Calculated properties

| Formula | Space group | Case | measured | Method | Remark | Result |
|---|---|---|---|---|---|---|
| anticotunnite Li₂S | - | - | Li2S (Fm-3m): volume = 15.62 Å³/atom (diffraction) | r²SCANh | - | mean atomic volume 14.3 Å^3/atom |
| Y3Sn2Si | Cmcm | - | - | DFT-r2SCAN | - | mean atomic volume 25.6 Å^3/atom |
| NaCaScF6 | P3 | - | - | DFT-r2SCAN | - | E_form -3.96 eV per atom |
| Ba3GeSe | Cmcm | - | - | r²SCAN+rVV10 | - | E_form -1.24 eV per atom |
| AlB₂As₃ | P-6m2 | external pressure of 1 GPa | - | revPBE+D3(BJ) | - | average DOS within approximately ±0.4 eV of the Fermi level 0.259 states/eV per atom |
| beta1-Ni₃Si | - | external pressure of 6 GPa | - | DFT-PBEsol | doubtful | average DOS within approximately ±0.2 eV of the Fermi level 0.445 states/eV per atom |
| B2 TiRu | - | - | volume = 14.42 Å³/atom (diffraction) | optB88-vdW | - | mean atomic volume 14.6 Å^3/atom |
| Ag2PdF6 | P-3m1 | - | - | DFT-r2SCAN | - | density 6.42 g/cc; cohesive energy of the solid 3.08 eV per atom |
| GdRhPb | P-62m | - | - | DFT-r2SCAN | - | magnetic moment per atom 0.00 Bohr magnetons per atom |
| BiSbSeTe₂ | R3m | atomically thin sheet, 1-layer-thick film | - | PBE+D3(BJ) | - | cleavage energy E_cl 0.44 J m-2 |
| PtBe2 | I4/mmm | - | - | DFT-PBEsol | - | magnetic moment per atom 0.00 Bohr magnetons per atom |
| TiAg | P4/nmm | - | - | DFT-r2SCAN | - | E_form 0.01 eV per atom |
| NaReN₂ | R3m | temperature: 300 | - | DFT-r2SCAN | - | LTC in the direction of easiest heat flow at room temperature from the phonon Boltzmann equation at the r2SCAN level 95.45 W m⁻¹ K⁻¹; lattice thermal conductivity along the least conductive direction at room temperature (r2SCAN) 11.18 W m⁻¹ K⁻¹; ratio of the largest to the smallest principal lattice thermal conductivity at room temperature calculated with r2SCAN 8.5; Tr(κ_L)/3 of the isotopically pure material at room temperature (BTE, r2SCAN functional) 68.65 W m⁻¹ K⁻¹; mode-averaged phonon linewidth normalized by frequency at room temperature with the r2SCAN meta-GGA 0.5 %; proportion of heat-carrying phonon scattering due to four-phonon interactions in an r2SCAN BTE calculation at room temperature 11 % |
| AgAlGeSe₄ | I-4 | - | - | r²SCAN+rVV10 | - | magnetic moment per atom 0.00 Bohr magnetons per atom |
| ScGa₂InN₄ | Cmmm | - | - | MACE-MPA-0 (machine-learned potential) | - | mean atomic volume 11.2 Å^3/atom |
| TiV2Al | Fm-3m | - | - | DFT-PBE | - | density 4.83 g/cc; decomposition energy (negative if stable) 117 meV atom⁻¹; cohesive energy of the solid 4.96 eV per atom; N(E_F) 1.92 per eV per atom |
| CdZn₂S₂Te | P3m1 | - | - | DFT-PBE | - | mean atomic volume 25.2 Å^3/atom |
| kyawthuite (BiSbO₄) | C2/c | - | - | r²SCAN+D4 | - | E_form -1.58 eV per atom |
| TlAgI₂ | I4/mcm | - | - | r²SCAN+rVV10 | - | min. optical phonon freq. (Γ point) 23 1/cm; frequency of the highest optical mode at the Γ point (LO–TO splitting included) 133 1/cm |
| carobbiite (KF) | - | - | volume = 19.11 Å³/atom (diffraction) | PET-OMAD-S (machine-learned potential) | - | mean atomic volume 18.7 Å^3/atom |
| WMoSe₂Te₂ | P3m1 | [1-100] axis strained uniaxially by -2.4% | - | MACE-MPA-0+D3(BJ) (machine-learned potential) | - | lowest q = 0 optical phonon frequency ν_opt (minus sign if imaginary) 16.88 1/cm |
| C₃O₂ | Cmc2₁ | - | - | r²SCAN+rVV10 | - | mean atomic volume 10.4 Å^3/atom |
| KMn₂Cr₂O₈ | Cm | - | - | DFT-r2SCAN | - | E_form -2.21 eV per atom |
| LiF | I4/mmm | neutral F vacancy, under +0.5% of biaxial strain in the (001) plane, 32-atom cell | - | DFT-PBE | - | average outward breathing displacement of the defect's nearest neighbours 0.039 Å; maximum change in position of a host atom 0.041 Å |